Calculated properties

HSEsol run on cubic MoAg2O4 (remark: of the electrons alone, at long wavelengths) finished: refractive index = 2.09, birefringence = 0.000
PBEsol run on Al2SnSe (I-42d), +1% biaxial strain in the (110) plane finished: lowest optical phonon at the zone centre (negative if imaginary) = 61.35 cm⁻¹
PBEsol+DMFT run on VMoS2Se2 (P-6m2) finished: largest lasting moment of a d shell in the paramagnet = 0.540 μB, largest instantaneous moment of a d shell = 1.830 μB, mass enhancement of the quasiparticles = 1.458
r²SCAN run on rhombohedral VZr4C3N2 (R-3m) finished: volume = 11.8 Å³ per atom
PBEsol run on monoclinic NbTa3N4O4 (Cm) finished: volume = 13.4 Å³ per atom
r2SCAN+rVV10 and HSE06 run on tetragonal MnMg4Te4Se (I-4) finished: elastic constant (C11) = 56.3 GPa, elastic constant (C12) = 32.3 GPa, elastic constant (C13) = 36.4 GPa, elastic constant (C33) = 52.4 GPa, elastic constant (C44) = 19.3 GPa, elastic constant (C66) = 15.3 GPa
HSE06+SOC run on orthorhombic Ag2GeSiTe4 (Fmm2), holes in the valence band finished: highest power factor over relaxation time (300 K) = 9.8 ×10¹⁰ W/(m K² s), highest power factor over relaxation time (600 K) = 33 ×10¹⁰ W/(m K² s), highest power factor over relaxation time (900 K) = 55 ×10¹⁰ W/(m K² s)
r2SCAN+rVV10 run on monoclinic TbPrNBr3 (C2/m) finished: electron density of states mass = 1.5 m_e, effective density of conduction states at 300 K = 4.5e+19 per cm³, distance to the next conduction band = 1.38 eV, hole mass = 2.4 m_e, hole density of states mass = 6.5 m_e, effective density of valence states at 300 K = 4.2e+20 per cm³
r2SCAN+U run on CoMnSc2O6 (P21/c) finished: theoretical least direct gap = 2.02 eV
r²SCAN run on HfTiMn2 (P4/mmm) finished: mean Bader basin volume (Hf) = 17.0 Å³, mean Bader basin volume (Ti) = 11.6 Å³, mean Bader basin volume (Mn) = 18.4 Å³
r2SCAN+rVV10 shifted to the HSE06 gap run on orthorhombic TiRb2PoS2 (Cmcm) finished: theoretical onset above band gap = 0.56 eV, onset of direct absorption at 10 per μm = 2.10 eV, efficiency of an ideal solar cell 0.5 μm thick by direct absorption = 18.0 %
PBEsol+SOC run on hexagonal TiZrSbP (P63mc) finished: resistivity at 300 K = 34.0 μΩ cm
r2SCAN's bands fitted to HSE06's (with spin-orbit coupling) run on rhombohedral barium thorium copper antimonide (Ba3Th3Cu6Sb8) (R3), temperature: 300, bands: hse06, carriers: holes, doping: 19 finished: band gap of the bands used, in HSE06 with spin-orbit coupling = 0.54 eV
r²SCAN run on orthorhombic titanium germanide (Ti6Ge5) (Ibam) finished: energy of formation = -0.71 eV per atom [experiment: formation enthalpy -772 kJ/mol (by the third law with an estimated entropy, at 298 K, by Knudsen effusion mass spectrometry)]
r2SCAN+SOC run on RbSc(SO4)2 (P-3m1), holes finished: Seebeck coefficient at 300 K (doping 1e+18 per cm³) = 789 μV/K, Seebeck coefficient at 300 K (doping 1e+19 per cm³) = 590 μV/K, Seebeck coefficient at 300 K (doping 1e+20 per cm³) = 392 μV/K, Seebeck coefficient at 300 K (doping 1e+21 per cm³) = 194 μV/K
r2SCAN+rVV10 run on rhombohedral rubidium cerium zirconium sulfide (Rb3Ce3ZrS8) (R-3m) finished: distance to the next valence band of its spin = 0.00 eV, distance to the valence top of the other spin = 0.03 eV